r²SCAN predicts that recoil-free γ-ray resonance absorption by tin-119 in monoclinic Ba3Ag3Sn8 (C2/m) has a mean isomer shift against CaSnO3 or SnO2 of 2.40 mm/s. r²SCAN+rVV10 predicts that monoclinic RbAgScCl6 (C2) has an other spins edge below the valence band top of 0.28 eV and an other spins edge above the conduction band bottom of 3.16 eV. rVV10 gives a sheet of Bi2SSe2 (R3m) (2 layers) a cleavage energy of 0.4 J/m². r²SCAN+rVV10 gives cubic Rb2TcCl6 (Fm-3m) a distance to the next valence band of its spin of 0.14 eV. r²SCAN+rVV10 gives a neutral S vacancy in Ge4SeS3 (P-1) (site 2i at 0.19 0.21 0.66, S-rich) a unrelaxed formation energy of 2.86 eV and a change of net moment of 0.0 μB. HSE06 + spin-orbit coupling gives ScAgSn (P-62m) a undoped conductivity over relaxation time (a, 300 K) of 37 ×10¹⁸ per Ω m s, a undoped conductivity over relaxation time (a, 600 K) of 36 ×10¹⁸ per Ω m s, a undoped conductivity over relaxation time (a, 900 K) of 38 ×10¹⁸ per Ω m s, a undoped conductivity over relaxation time (c, 300 K) of 82 ×10¹⁸ per Ω m s, a undoped conductivity over relaxation time (c, 600 K) of 85 ×10¹⁸ per Ω m s and a undoped conductivity over relaxation time (c, 900 K) of 90 ×10¹⁸ per Ω m s. Boltzmann equation in r²SCAN+rVV10 gives orthorhombic MgCd5As4 (Ibca) (temperature: 300) a mean lattice thermal conductivity at 300 K by the Boltzmann equation in r2SCAN of 0.45 W/(m K), a lattice thermal conductivity in its worst direction at 300 K by the Boltzmann equation in r2SCAN of 0.41 W/(m K), a ratio of the best direction's lattice thermal conductivity to the worst's at 300 K by the Boltzmann equation in r2SCAN of 1.22, a mean width of the phonons, as a share of their frequency, in r2SCAN with dispersion forces at 300 K of 5.7 % and a share of the lattice thermal conductivity that is tunnelling between modes in r2SCAN with dispersion forces at 300 K of 56 %. r²SCAN+rVV10 predicts that monoclinic RbLiSnAs2 (C2/m) has a hole mass (along b) of 0.33 m_e and a hole mass (along a) of 3.8 m_e. HSE predicts that hexagonal VAg3 (P63/mmc) has a net magnetic moment of 0.0 μB per atom. revPBE0 gives cubic PbBr2 (Fm-3m) a volume of 34 Å³ per atom. In experiments on PbBr2 (Pnma), the volume is 30.32 Å³/atom (diffraction). r²SCAN predicts that Ba2B10O17 (P-1) has an energy above hull of 0.0 meV/atom, a cohesive energy of 6.71 eV/atom and a density of 3.47 g/cm³. r²SCAN+rVV10 gives MnNi3Ga2 (P-3m1) a density of states within about 0.2 eV of the Fermi level of 0.587 states/eV per atom, a spin polarisation near the Fermi level of -29.74 % and a largest spin moment on one atom of 3.772 μB. HSE predicts that triclinic K2Tl(HF2)F4 (P-1) has a computed least direct gap of 5.12 eV, a computed band gap with spin-orbit coupling of 4.84 eV and a computed least direct gap with spin-orbit coupling of 5.11 eV. r²SCAN gives tetragonal Nb2O3 (P4/mmm) a net magnetic moment of 0.0 μB per atom. r²SCAN predicts that monoclinic MnFe3Ga (P21/m) has an elastic constant (C46) of 34.9 GPa. r²SCAN gives tetragonal ScMgIr2 (P4/mmm) a states at the Fermi level of 0.32 per eV per atom. r²SCAN + spin-orbit coupling gives hole transport in rhombohedral ScGaO3 (R-3) a highest power factor over relaxation time (300 K) of 50 ×10¹⁰ W/(m K² s), a highest power factor over relaxation time (600 K) of 63 ×10¹⁰ W/(m K² s) and a highest power factor over relaxation time (900 K) of 64 ×10¹⁰ W/(m K² s). r²SCAN gives orthorhombic CaBi2SiO6 (Pnma) a net magnetic moment of 0.0 μB per atom. HSE gives the (0 0 1) surface of double perovskite Sr2YTaO6 (terminated by O over 2 Sr, from the bulk band edges) a surface electron affinity of -0.3 eV. r²SCAN gives tetragonal Ca2MgAg3Zn4 (P-4m2) a field gradient Vzz (Ca) of 1.63 ×10²¹ V/m², a field gradient's asymmetry (Ca) of 0.37, a quadrupole coupling size (Ca) of 1.61 MHz, a highest NQR line (Ca) of 0.340 MHz, a field gradient Vzz (Mg) of -0.36 ×10²¹ V/m² and a field gradient's asymmetry (Mg) of 0.00. MACE-MPA-0 (machine-learned potential) gives tetragonal CuGaAl (P4/nmm) a shear modulus (Hill average) of 36.44 GPa, a Young's modulus (Hill average) of 95.77 GPa, an energy relative to the F-43m structure of -1.57 meV/atom, a Poisson's ratio (Hill average) of 0.314, a longitudinal speed of sound in a polycrystal of 4.984 km/s and a transverse speed of sound in a polycrystal of 2.594 km/s. r²SCAN predicts that rhombohedral CoRh2Ga4 (R-3m) has a shear modulus of 52.0 GPa, a Young's modulus of 140 GPa, a Poisson ratio of 0.35, a density of 8.96 g/cm³, a hydrostatic bulk modulus of 157 GPa and a universal anisotropy index of 0.41. r²SCAN predicts that orthorhombic Hf4Al11Si (Pmmm) has a field gradient Vzz (Si) of 3.80 ×10²¹ V/m² and a field gradient's asymmetry (Si) of 0.01. MACE-MPA-0 (machine-learned potential) gives trigonal LaIr2O6 (P-31m) a volume of 14 Å³ per atom. vdW-DF-cx gives matlockite-type BaFCl (under +1.2% shear between [001] and [110]) an energy relative to the unstrained cell of 0.192 meV/atom and a shear stress of 0.226 GPa. r²SCAN predicts that tetragonal Sc2Pd9In (P4/mmm) has a field gradient Vzz (Sc) of 0.00 ×10²¹ V/m², a field gradient Vzz (In) of 0.25 ×10²¹ V/m², a field gradient's asymmetry (In) of 0.00, a quadrupole coupling size (In) of 4.66 MHz and a highest NQR line (In) of 0.777 MHz. r²SCAN with HSE06 band edges gives O vacancy in In6WO12 (R-3) (site 18f at 0.02 0.18 0.88, in the growth that favours it most) (remark: further charges may be stable) a formation energy with Fermi level at valence band top (charge +2) of -4.58 eV, a formation energy with Fermi level at valence band top (charge +1) of -1.30 eV and a formation energy with Fermi level at valence band top (charge 0) of 2.36 eV. r²SCAN with HSE06 band edges gives interstitial O in sillimanite (Al2SiO5) (Pnma) (in the growth that favours it most) a formation energy with Fermi level at valence band top (charge +1) of 1.90 eV, a formation energy with Fermi level at valence band top (charge 0) of 3.54 eV, a formation energy with Fermi level at valence band top (charge -1) of 6.42 eV and a formation energy with Fermi level at valence band top (charge -2) of 9.94 eV. r²SCAN predicts that Sr2Cu2S3 (C2/m) has a bulk over shear modulus of 1.66, a longitudinal sound speed of 4.13 km/s, a transverse sound speed of 2.39 km/s, a mean sound speed of 2.65 km/s, a Debye temperature of 280 K and a minimum lattice thermal conductivity of 0.62 W/(m K). r²SCAN+rVV10 and r²SCAN gives trigonal Mo2TeS3 (P3m1) an elastic constant (C11) of 205 GPa, an elastic constant (C12) of 50.1 GPa, an elastic constant (C13) of 11.3 GPa, an elastic constant (C33) of 50.7 GPa, an elastic constant (C44) of 16.1 GPa and an elastic constant (C14) of 0.0 GPa. r²SCAN predicts that rhombohedral Sr6ScAl(BO3)6 (R-3) has a shear modulus of 55 GPa and a Young's modulus of 139 GPa. r²SCAN+rVV10 predicts that Fddd TiSi2(111) on Pm-3m Ca3SnO(100) (remark: this method failed a lab check: work of separation) has a work of separation of 1.17 J/m².